Simulation summary

PBEsol run on TiO2-II, under uniaxial strain of -1% in the [010] direction finished: first-shell O bond distance (max.) = 2.074 Å, mean transverse strain ε_trans = 0.311 %
PBEsol run on HfTaGaC (R3m) finished: heat of formation = -0.66 eV atom⁻¹
HSE06 run on KTl2PdCl5 (#123) finished: largest atom-resolved magnetic moment = 1.07 μB, μ0M = 0.00 T
r2SCAN run on perovskite MnVO3 finished: FM stabilisation energy with both spin configurations on a common structure = -2.2 meV per magnetic atom, change in ferromagnetic stabilization energy per 1% increase in volume = 0.66 meV per magnetic atom, excess volume ΔV/V of the FM configuration over the antiparallel configuration = 0.24 %, FM/AFM ratio of local magnetic moment magnitudes = 1.03
HSE06 run on Ba3Cd2Sb2Te2 (#164) finished: calculated Eg = 0.77 eV
LAK run on TiRh3 (Pm-3m) finished: average volume per atom = 14.6 Å³/atom [experiment: volume = 13.96 Å³/atom (diffraction)]
PBE run on GaCrS3 (#70) finished: largest atom-resolved magnetic moment = 2.56 μB, μ0M = 0.00 T, energy change from FM to the most stable non-FM ordering = -12 meV per magnetic atom
r2SCAN+rVV10 run on LiY2Ru (Fm-3m), (210) surface finished: specific surface energy = 1.28 J m⁻²
r2SCAN+U+rVV10 run on Sr3FeO5 (#71) finished: heat of formation = -2.57 eV atom⁻¹
r2SCAN run on fcc Pt finished: electron-phonon interaction constant lambda = 0.696, electron mean free path at room temperature = 5.072 nm [experiment: electron–phonon coupling constant = 0.6 (empirical, from tunnelling, Tc and specific heat)]
LDA run on Ga2AlAs3 (P3m1), on the lattice of Ga2AlP3 finished: calculated Eg = 1.18 eV
HSEsol run on BaHfTe3 (#186) finished: heat of formation = -1.33 eV atom⁻¹
PET-OMAD-S (machine-learned potential) run on CsBi (P4/mmm) finished: second-order elastic constant C44 = 18.86 GPa, ν_VRH = 0.181, speed of sound (longitudinal, polycrystalline) = 2.503 km s⁻¹, S-wave velocity of the polycrystalline material = 1.563 km s⁻¹, Debye temperature derived from elastic moduli = 152.5 K
PBEsol run on ordered Cd0.5Zn0.5Se (#115), under uniaxial strain of -3% in the [001] direction finished: K0 = 60 GPa
r2SCAN run on Sr2MnAlAsO3 (P4/nmm) finished: crystal density = 5.20 g/cm3, E_coh = 5.22 eV atom⁻¹
r2SCAN+rVV10 run on Hf5Ir3B (#193) finished: net spin moment = 0.00 μB per atom
phonons alone in r2SCAN, at 300 K run on Ba2Pd (#166) finished: mean free path of conduction electrons at room temperature with the r2SCAN meta-GGA = 17.7 nm
LDA run on SrCa3Zn2N4 (#38) finished: me* = 1.27 mₑ
PBE+D3(BJ) run on YCl3 (#12), atomically thin sheet, 1 layer thick finished: cleavage energy = 0.16 J m⁻²
HSE06@PBE run on quartz (SiO2) (#154), -2.4% (0001) biaxial strain finished: calculated direct band gap = 8.065 eV [experiment: unstrained SiO2 (P42/mnm): optical gap = 8.75 eV (single crystal, 290 K, optical absorption threshold)]
r2SCAN run on SrAu2Al2 (#139) finished: net spin moment = 0.00 μB per atom
r2SCAN run on calcium ferrite-type NaScTiO4 finished: stabilization energy due to electron self-trapping = 0.64 eV, self-trapped electron level depth = 1.59 eV, Ti-site electron polaron level below the conduction band edge = 1.59 eV
vdW-DF-cx run on zavaritskite (BiOF) (P4/nmm) finished: crystal density = 9.34 g/cm3, E_hull (compound itself excluded from the hull) = -34 meV per atom [experiment: density = 9.1 g/cm³ (E0_1 type)]
r2SCAN run on AgVS2 (#187) finished: calculated lowest direct bandgap = 0.39 eV
PBEsol run on HgZnSe2 (P3m1) finished: minimum optical phonon frequency ω_min at the Γ point (imaginary modes negative) = 28.72 cm^-1
r2SCAN+U run on FeCrO4 (#65) finished: heat of formation = -1.65 eV atom⁻¹
PBE run on NaCl-type KBr finished: hole effective mass (harmonic mean over directions) = 1.447 mₑ, Voigt–Reuss–Hill shear modulus = 7.48 GPa, VRH Young's modulus = 18.94 GPa, second-order elastic constant C11 = 30.41 GPa, second-order elastic constant C12 = 5.10 GPa, second-order elastic constant C44 = 5.18 GPa [experiment: shear modulus = 7.9 GPa (298 K, Hill average of single-crystal elastic constants, ultrasonic), Young's modulus = 26.9 GPa (cubic, single crystal), C11 = 34.6 GPa (adiabatic), C12 = 5.6 GPa (single crystal, extrapolated to 0 K), C44 = 5.1 GPa (rock-salt, single crystal, 293 K)]
r2SCAN run on SrLaAl4 (#216) finished: average volume per atom = 22.8 Å³/atom
an optimally tuned hybrid with spin-orbit coupling run on RbHgScSe3 (#63) finished: calculated Eg = 2.46 eV
r2SCAN+rVV10, quasi-harmonic to first order run on epsilon-FeO(OH) finished: αV/3 at room temperature (r2SCAN) = 9.4 10⁻⁶/K, linear thermal expansivity α averaged from 300 K to 1000 K using the r2SCAN meta-GGA = 12.1 10⁻⁶/K, Grüneisen γ (300 K, r²SCAN) = 1.27 [experiment: linear thermal expansion coefficient = 8.7 10⁻⁶/K (give or take 2.3, at 300 K, by x-ray diffraction under pressure)]
r2SCAN run on Y4AlGaN6 (#8), in the unit cell of In4AlGaN6 finished: calculated direct band gap = 2.586 eV
r2SCAN+rVV10 run on cubic CsPbCl3 finished: crystal density = 4.16 g/cm3, E_hull (compound itself excluded from the hull) = 27 meV per atom, E_coh = 3.37 eV atom⁻¹ [experiment: density = 4.168 g/cm³ (cubic perovskite, 323 K, X-ray density)]